PET-OMat-S (machine-learned potential) run on RhCuAg2 (space group P4/mmm) finished: mean atomic volume = 15.3 Å3/atom
r2SCAN+rVV10 run on AgAl2PSe2 (space group I-4m2) finished: mean atomic volume = 22.9 Å3/atom
DFT-r2SCAN run on Sr2RuIr3 (space group R-3m) finished: mean atomic volume = 19.1 Å3/atom
DFT-r2SCAN run on Pd6As2Se11 (space group P1) finished: mean atomic volume = 25.1 Å3/atom
DFT-PBEsol run on Li3Sb (lithium antimonide) (space group Fm-3m) finished: mean atomic volume = 17.0 Å3/atom [experiment: volume 17.64 Å³/atom (diffraction)]
DFT-r2SCAN run on Ta2Si (space group I4/mcm), at 12 GPa finished: mean atomic volume = 15.3 Å3/atom
optB88-vdW run on HfZrBr7Cl (space group P1) finished: mean atomic volume = 31.6 Å3/atom
DFT-r2SCAN run on Na3VS4 (sodium tetrathiovanadate) (space group I-43m) finished: mean atomic volume = 21.7 Å3/atom [experiment: Na3VS4 (P-421c): volume 22.65 Å³/atom (293 K, diffraction)]